DFT results

Q: What does DFT-r2SCAN give for TaIrGa (space group P-62m)?
A: The mean imaginary dielectric constant ε₂ due to interband transitions at wavelengths of 800 to 2500 nm is 17.

Q: What does PET-MAD-S 1.6+D3(BJ) (machine-learned potential) give for MgNbOsGa (space group F-43m)?
A: The compression modulus is 196 GPa.

Task: estimate the DFT-HSE06 result for Li on Si's site in amorphous Si3N4 (remark: this method failed its lab check in oxides; a learned potential made the glass).
Answer: SD of the (-1/-2) level above EV over sites 0.70 eV, SD of the (-2/-3) level above EV over sites 0.69 eV and SD of the (-1/-3) level above EV over sites 0.37 eV

Q: What does DFT-r2SCAN give for CaRu4B4 (space group P42/n)?
A: The ε1 at 633 nm is 8.6 and the ε2 at 633 nm is 17.

Task: estimate the DFT-r2SCAN result for ErPd2Si2 (space group I4/mmm).
Answer: unscreened Drude ħω_p 5.60 eV, lowest bare plasma energy over all polarisations 4.78 eV, lowest volume plasmon energy Ep 16.40 eV, plasmonic quality factor −ε1/ε2 at 633 nm 0.46, solar absorptance αs (opaque) 39 % and luminous transmittance of a 10 nm thick film 42 %

Measurements on Mg(OH)F (Pnma) find a volume of 9.10 Å³/atom (diffraction).
Q: What does r2SCAN+rVV10 give for Mg(OH)F (space group R-3m)?
A: The volume is 8.9 A^3/atom.

Q: What does DFT-r2SCAN give for Pd8ZnSb2 (space group C2/m)?
A: The Drude plasma frequency is 4.46 eV, the rms Fermi velocity ⟨v_F²⟩^(1/2) is 5.46 ×10⁵ m/s, the electrical resistivity times electron MFP is 14.4 ×10⁻¹⁶ Ω m², the lowest Drude plasma frequency is 4.01 eV, the Drude plasma energy (maximum over directions) is 5.07 eV and the resistivity–mean free path product along the best axis is 12.0 ×10⁻¹⁶ Ω m².

Q: What does DFT-r2SCAN give for HfPt2Ga2 (space group Pmmn)?
A: The interband part of Im ε(ω) at a photon energy of 3 eV is 11 and the interband part of Im ε(ω) at a photon energy of 5 eV is 9.9.

Task: estimate the r2SCAN+rVV10 result for Zr2NbS6 (space group C2/m).
Answer: nearest-neighbour Nb–S distance 2.48 Å and nearest-neighbour Zr–S distance 2.54 Å

Experimentally, Cu3Si (phase not stated) has a formation enthalpy of -13.6 kJ/mol.
Q: What does DFT (LDA) give for Cu3Si (space group P4/mmm)?
A: The E_form is 0.04 eV per atom.

Q: What does HSE06+BSE give for LiBeAs (11-20) (space group P6_3mc) (d_slab = 3.8 Å)?
A: The ground-state direct-exciton binding energy is 0.854 eV and the EX (lowest bright state) is 1.344 eV.

Experimentally, LaB6 (Pm-3m) has a plasma energy of 4.3 eV (single crystal, unscreened, interband contribution separated, reflectivity).
Task: estimate the DFT-r2SCAN result for LaB6 (space group Pm-3m).
Answer: unscreened Drude ħω_p 5.54 eV, lowest volume plasmon energy Ep 1.77 eV, energy width of the transparent range above the plasmon 0.22 eV, solar absorptance αs (opaque) 45 %, luminous transmittance of a 10 nm thick film 66 % and mean imaginary dielectric constant ε₂ due to interband transitions at wavelengths of 800 to 2500 nm 1.1

Task: estimate the HSE06 with spin–orbit coupling result for free holes in KBO2 (space group R-3c).
Answer: peak thermoelectric power factor per relaxation time at 300 K 6.2 ×10¹⁰ W/(m K² s), peak thermoelectric power factor per relaxation time at 600 K 7.8 ×10¹⁰ W/(m K² s) and peak thermoelectric power factor per relaxation time at 900 K 7.2 ×10¹⁰ W/(m K² s)

Task: estimate the DFT-r2SCAN result for Au8Ge2Bi (space group C2/m).
Answer: ε1 at 633 nm -15 and ε2 at 633 nm 21

Task: estimate the DFT-r2SCAN result for RbScGeBr6 (space group P312) (remark: doubtful).
Answer: electron band mass 9.15 m_e

Task: estimate the DFT-r2SCAN result for MnPd7Sb2 (space group I4/mmm).
Answer: g(EF) 0.32 per eV per atom

Task: estimate the DFT-r2SCAN result for Hg3Nb13N12 (space group P-6m2).
Answer: crystallographic density Dx 9.58 g/cm³, E_compound − E_competing phases 71 meV/atom, E_coh 6.17 eV per atom and total DOS at the Fermi energy 0.16 per eV per atom

Q: What does DFT-r2SCAN give for SrLaCu2Si2 (space group P-3m1)?
A: The magnitude of e²qQ/h at the La site is 18.1 MHz, the highest La NQR frequency is 3.89 MHz, the zz component of the Cu electric-field-gradient tensor in its principal axis system is 6.26 ×10²¹ V/m², the electric field gradient asymmetry η at the copper nucleus is 0.00, the magnitude of e²qQ/h at the Cu site is 33.3 MHz and the highest Cu NQR frequency is 16.6 MHz.

Q: What does DFT-r2SCAN give for Sc3PuS4 (space group R-3m)?
A: The density of states at the Fermi energy including spin-orbit interaction is 0.70 per eV per atom.

Q: What does r2SCAN+rVV10 give for SrAg2InSe4 (space group I-42m)?
A: The ρλ along the worst axis is 737 ×10⁻¹⁶ Ω m².

Task: estimate the DFT-r2SCAN result for NiMnSe2 (space group P-3m1).
Answer: net magnetic moment μ 0.75 Bohr magnetons per atom

Task: estimate the SevenNet-0+D3(BJ) (machine-learned potential) result for CdSnO3 (space group R-3c) (-1% (0001) biaxial strain).
Answer: volume 12.5 A^3/atom

Task: estimate the r2SCAN+rVV10 result for Pm-3m ScPt(110) on Pm-3m FeCo(110).
Answer: work of separation per unit area 3.44 J/m^2, minimum interfacial distance 2.62 Å and V_CPD -1.32 eV

Q: What does DFT-r2SCAN give for MoPd5Cu4 (space group P4/mmm) (remark: metallic, and in good metals electrons carry most of the heat)?
A: The B/G is 2.92, the longitudinal speed of sound is 5.03 km s⁻¹, the vt is 2.44 km s⁻¹, the mean sound speed is 2.74 km s⁻¹, the Debye temperature TD is 342 K and the lower limit of lattice thermal conductivity is 0.97 W/m·K.